compound; space group; system; functional; remark; result; expt.
MoSi2-type Hf₂Cu; I4/mmm; -; DFT-PBE; -; "DOS within ~0.2 eV of EF 0.512 states/eV per atom; ⟨vF⟩ 3.889 10⁵ m/s"; -
HgF₂; Cmce; -; DFT-r2SCAN; -; net magnetic moment μ 0.00 Bohr magnetons per atom; -
TiSnO4; Cmmm; -; DFT-PBEsol; -; calculated E_gap 1.68 eV; -
C; Fmmm; nanosheet, layer count 1; AIREBO (force field); doubtful: it includes the strain energy of another functional's geometry; cleavage energy Ecl 0.29 J/m²; -
Na₂O₂; Cmce; -; DFT-PBE; -; ΔEf -1.05 eV per atom; Na2O2 (α, P-62m): formation enthalpy = -513.21 kJ/mol, or -1.3298 eV/atom (298.15 K)
CsNa₄Bi₄; P4/mmm; -; r2SCAN+rVV10; -; "lowest plasma energy ħω_p over all polarisations 1.84 eV; fraction of incident solar radiation absorbed by a flat surface 28 %; plasmonic FOM (−Re ε/Im ε) at 555 nm 1.74; R at 555 nm 74 %; polarization contrast in reflectance at 555 nm 59 points"; -
LuScS₂; P6₃/mmc; -; DFT-PBEsol; -; "logarithmic average phonon frequency ω_log 15.5 meV; λ⟨ω²⟩ 104 meV²"; -
CsSnCl₃; R3m; -; HSEsol; -; calculated E_gap 2.34 eV; CsSnCl3 (cubic perovskite, Pm-3m): band gap = 2.83 eV (powder, 300 K, UV-visible diffuse reflectance)
Li₂Ca₂(CO₃)₃; R3; -; DFT-r2SCAN; -; net magnetic moment μ 0.00 Bohr magnetons per atom; -
Cs₂Co₂O₅; Cmce; -; r2SCAN+U; -; "highest magnetic moment on any atom 2.78 μ_B; magnetic polarization J 0.00 T; energy of the lowest non-ferromagnetic order relative to the ferromagnetic state -480 meV per magnetic atom"; -
HgNiMn₂Se₄; Pmn2₁; -; DFT-r2SCAN; -; "ρ_calc 5.76 g/cm³; energy relative to competing phases 60 meV atom⁻¹; cohesion energy 3.28 eV per atom; DOS(EF) 0.05 per eV per atom"; -
SrAlGeH; P3m1; -; r2SCANh; -; energy relative to competing phases 9 meV atom⁻¹; -
rhombohedral MoS₂; -; nanosheet, layer count 1; PBE+D3(BJ); -; cleavage energy Ecl 0.53 J/m²; -
α-FeSO₄; -; -; r2SCAN+U; -; "highest magnetic moment on any atom 3.46 μ_B; magnetic polarization J 0.00 T; energy of the lowest non-ferromagnetic order relative to the ferromagnetic state -6 meV per magnetic atom"; ordered moment = 4.1 μB (orthorhombic, for Fe, 4.2 K)
NbSiAs; P4/nmm; -2.4% biaxial strain in the (001) plane; DFT-PBE; -; "DOS within ~0.2 eV of EF 0.199 states/eV per atom; E(ε) − E(0) 21.31 meV atom⁻¹; half-trace of the in-plane stress tensor (compression negative) -8.907 GPa"; -
3R-Ta₂CS₂; -; nanosheet, 2 ML; PBE+D3(BJ); -; cleavage energy Ecl 0.63 J/m²; -
Sn(SCN)₂; P1̄; -; r2SCAN, of the electrons alone, at long wavelengths; -; "birefringence Δn 0.596; refr. index 2.144"; -
WSeBr₄; P1̄; -; r2SCAN+rVV10; -; "ρ_calc 5.47 g/cm³; energy relative to competing phases 6 meV atom⁻¹; cohesion energy 3.36 eV per atom"; -
Cs₂SiF₆; Fm3̄m; -; DFT-PBEsol; -; "ρ_calc 3.940 g/cm³; mean nearest-neighbour distance 2.034 angstrom; cell length a 8.826 angstrom; Cs-site bond length averaged over the 12 nearest neighbours 3.159 angstrom"; a = 8.89 Å
Rb₂USe₄; I4/mmm; -; r2SCAN+rVV10; -; V/N 35.1 Å³/atom; -
HgZnS₂; P3m1; -; PW91; -; mh* (harmonic average over directions) 0.195 mₑ; -
Dy₂O₃; P6₃22; -; DFT-r2SCAN; -; V/N 15.2 Å³/atom; Dy2O3 (Ia-3): volume = 15.01 Å³/atom (diffraction)
TbBiTe₃; R3̄m; -; r2SCAN+rVV10; 4f moments left out; net magnetic moment μ 0.00 Bohr magnetons per atom; -
HfZrVTe₆; Cm; nanosheet, 2 ML; PBE+D3(BJ); -; cleavage energy Ecl 0.57 J/m²; -
LaAuBi; F4̄3m; -; DFT-r2SCAN; -; "ρ_calc 10.00 g/cm³; cohesion energy 4.06 eV per atom; DOS(EF) 0.731 per eV per atom"; -
Tl₂Mn₃Se₆; C2/m; -; DFT-r2SCAN; -; net magnetic moment μ 1.00 Bohr magnetons per atom; -
BaB₄O₇; R3̄; gap: G0W0; the Bethe-Salpeter equation (on r2SCAN's bands); -; "BSE binding energy of the lowest singlet exciton 0.855 eV; splitting between the lowest singlet and the lowest bright exciton 468 meV; energy difference ΔE between the first non-dark singlet state and the lowest singlet state 0.000 meV; total oscillator strength density of the lowest-lying bright exciton 0.49 per nm³; lowest bright exciton oscillator strength for optimally polarised light 0.7 per nm³; E(S1) − E(T1) 44.3 meV"; -
ScInN₂; R3̄m; -; DFT-PBEsol; -; ΔEf -0.95 eV per atom; -
ScNbO₄; Pnc2; nonmagnetic calculation; DFT-r2SCAN; -; "ρ_calc 4.78 g/cm³; cohesion energy 6.98 eV per atom"; -
SrFe₂As₂; -; (101)-oriented slab, about 8 Å thick, with bismuth in place of the outermost arsenic; DFT (LDA); -; net magnetic moment μ 0.75 Bohr magnetons per atom; -
Rb₂K₇(BH₄)₂; I4̄m2; -; DFT-r2SCAN; -; "phonon-limited resistivity at 300 K along the most conductive direction (r2SCAN) 7.46 μΩ-cm; r2SCAN electrical resistivity anisotropy ratio (max/min) 616.95; phonon contribution to the resistivity at 77 K (Ziman formula, r2SCAN meta-GGA) 2.53 μΩ-cm; phonon-limited (1/ρ)(dρ/dT) at T = 300 K from r2SCAN 0.341 % per K; Drude relaxation time at 300 K (r2SCAN) 58.2 fs; plasma energy ħω_p (r2SCAN) 2.74 eV"; -
GaThN; P4/nmm; -; r2SCAN+rVV10; -; net magnetic moment μ 0.00 Bohr magnetons per atom; -